Calculated properties

With r2SCAN+D4, we obtain for monoclinic zirconium(IV) chloride (ZrCl4) in C2/m, monoclinic a static dielectric constant ε_0 of 7.
Calculations on CuAlCl4 in I-4 with r2SCAN+rVV10 yield a magnetic moment per atom of 0.0 μ_B/atom.
Calculations on orthorhombic Hf2RbSe6 in Immm, orthorhombic with r2SCAN+rVV10 yield a ρ of 6.70 g/cc, an energy relative to competing phases of 14 meV atom⁻¹, a cohesive energy (E_coh) of 4.69 eV/atom and a DOS(E_F) of 0.07 per eV per atom.
With r2SCAN, we obtain for hcp Zn in P63/mmc a DOS near E_F (about ±0.2 eV) of 0.176 states/eV per atom and a ⟨v_F⟩ of 15.42 10⁵ m/s.
Calculations on Ga3PAs2 in Imm2 with r2SCAN+D3(BJ)-ATM (remark: doubtful: it includes the strain energy of another functional's geometry) yield a formation energy of -0.5 eV/atom.
Calculations on w-BN in P63mc (at 16 GPa) with PBEsol yield a theoretical E_g^dir of 8.385 eV. In the lab, BN (hexagonal (layered), P63/mmc) shows a smallest direct gap of 6.42 eV (film, 300 K, photocurrent excitation spectroscopy).
Calculations on trigonal LaSiBr in P-3m1, trigonal with LDA yield a magnetic moment per atom of 0.0 μ_B/atom.
Calculations on monoclinic RhInAg2F8 in Cm, monoclinic with r2SCAN+rVV10 yield a formation energy of -1.9 eV/atom.
Calculations on 4H-SiC co-doped with Mg (10^19.5 cm⁻³) and N (10^19.5 cm⁻³) and grown at 2175 °C with an anion share of 1 with VASP (PBEsol) yield an acceptor level above the valence band maximum of 0.374 eV, a common logarithm of the solubility per cubic centimeter of 18.33 and a solute supersaturation Δμ of 0.882 eV.
With GLLB-SC, we obtain for delafossite silver indium oxide in R-3m, rhombohedral (+2.4% (0001) biaxial strain) (remark: doubtful) an orientationally averaged effective hole mass (harmonic average) of 1.579 m_e.
With HSE06, on the structure from r2SCAN, we obtain for monoclinic Ag2Mo3O12Se in P21/c, monoclinic an ion-clamped dielectric constant from the HSE06 hybrid functional of 4.37.
Calculations on tetragonal yttrium diboride (YB2) in I4/mmm, tetragonal with r2SCAN yield a volume of 16 Å³ per atom. Experimentally, YB2 (P6/mmm) has a volume of 11.98 Å³/atom (diffraction).
With PBEsol, we obtain for tetragonal AlInCu2S4 in I-4, tetragonal a ρ of 4.254 g/cc, a nearest-neighbor distance averaged over all atoms of 2.302 Å, a lattice parameter a of 5.368 Å, a cell length c of 10.76 Å and an average S-site bond length (4 nearest neighbors) of 2.329 Å.
Calculations on monoclinic OsKCl6 in C2/m, monoclinic with r2SCAN+rVV10 yield a ρ of 3.34 g/cc, an energy relative to competing phases of 6 meV atom⁻¹ and a cohesive energy (E_coh) of 3.30 eV/atom.
With PBEsol+D3, we obtain for a nitrogen atom occupying an oxygen lattice site (NO) in tetragonal bismuth oxyselenide (Bi2O2Se) in I4/mmm, tetragonal (1 of 10 replaced) a largest atomic spin magnetic moment of 0.198 μB.
With spin-polarised G0W0@r2SCAN (with PBE+U's spin-orbit coupling added), we obtain for infinite-layer FeSrO2 in P4/mmm, tetragonal (start: r²SCAN) a fundamental gap from one-shot GW on top of r2SCAN with SOC included of 0.93 eV, an exchange splitting of the conduction band edge from G0W0 on top of r2SCAN including spin-orbit coupling of 0.00 eV and an energy of the lowest unoccupied d level above the conduction band minimum (G0W0 on r2SCAN, with SOC) of 1.66 eV.
Calculations on Hf2ZrC2N in P3m1 with r2SCAN yield an incompressibility of 251 GPa.
With PBE, we obtain for FeAs2P2 in C2221 a theoretical minimum vertical gap between the valence and conduction bands of 0.59 eV.
Calculations on wurtzite zinc(II) oxide in P63mc, hexagonal (-0.8% (0001) biaxial strain) with PBEsol yield a volume of 12 Å³ per atom. In experiments on unstrained ZnO (P63mc), the volume is 11.80 Å³/atom (diffraction).
With GW (G0W0@PBE), we obtain for trigonal AlGaN2 in P3m1, trigonal (+2% (0001) biaxial strain) a theoretical band gap E_g of 4.0 eV.
With r2SCAN, we obtain for a neutral oxygen vacancy (Vac_{O}) (site 3 of 3) in monoclinic zinc metavanadate (ZnV2O6) in C2, monoclinic (36 atoms per supercell) a M_tot per cell of 2 μB and a largest atomic spin magnetic moment of 0.658 μB.
With SCAN, we obtain for fcc hafnium metal a volume of 22 Å³ per atom. Experiment gives Hf (P63/mmc) a volume of 22.38 Å³/atom (diffraction).
With r2SCAN, we obtain for orthorhombic CdCa3O4 in Cmmm, orthorhombic a ρ of 4.55 g/cc, an energy relative to competing phases of 1 meV atom⁻¹ and a cohesive energy (E_coh) of 5.07 eV/atom.
With PBEsol, we obtain for ilmenite-type MnSnO3 in R-3 (-2.25% biaxial strain in the (0001) plane) a theoretical E_g^dir of 0.204 eV.